| Crystal | Symmetry | System | Functional | Remark | Theoretical band-gap energy [eV] | experimental value |
|---|---|---|---|---|---|---|
| K3CeAc2S6 | C2/m, #12 | - | r2SCAN+rVV10 | - | 1.06 | - |
| Rb4Cd3F10 | I4/mmm | - | hybrid DFT (HSE06) | - | 5.44 | - |
| MgHg(SO4)2 | C2/m | - | hybrid DFT (HSE06) | - | 4.60 | - |
| Cr2Ir | Cmcm, #63 | [100], [010] shear strain component = +2.25% | HISS | - | 0.00 | - |
| ordered Ge0.1Si0.9 | Pbam, #55 | without spin polarization | hybrid DFT (HSE06) | - | 1.39 | - |
| Pb4SSeTe2 | Imma | +3% shear strain between [010] and [001] | hybrid DFT (HSE06) | - | 0.85 | - |
| La6Ga11TaO28 | C2 | - | hybrid DFT (HSE06) | - | 5.32 | - |
| ScMg2CSb | P4/mmm, #123 | - | hybrid DFT (HSE06) | - | 0.00 | - |
| β-TeO2 | - | pressurized to 4 GPa | DD-r2SCANH | doubtful: the step to a band edge, which was taken from another method's bands, may not hold here | 3.68 | TeO2 (Pbca) at ambient pressure: optical gap 3.7 eV (optical absorption) |
| orthorhombic Y2TiO5 | - | - | hybrid DFT (HSE06) | - | 5.25 | - |
| Tl3In2O5(OH)5 | Pm | - | DD-r2SCANH with spin-orbit coupling | - | 2.31 | - |
| C14H14Cl4O | P-1, #2 | - | hybrid DFT (HSE06) | - | 4.99 | - |
| Sr2CuZn2Sb3 | P63/mmc, #194 | pressurized to 1.5 GPa | DFT-PBEsol | - | 0.00 | - |
| ordered CoNiAs0.25P0.75 | I4mm, #107 | - | WC | - | 0.00 | - |
| LiMgAlSe3 | Cc | - | G0W0 with spin-orbit coupling | - | 4.67 | - |
| kyanite (Al2SiO5) | P-1 | - | GW (G0W0 from HSE06) | - | 9.20 | band gap 9.4 eV (kyanite, 300 K, normal-incidence specular reflectance) |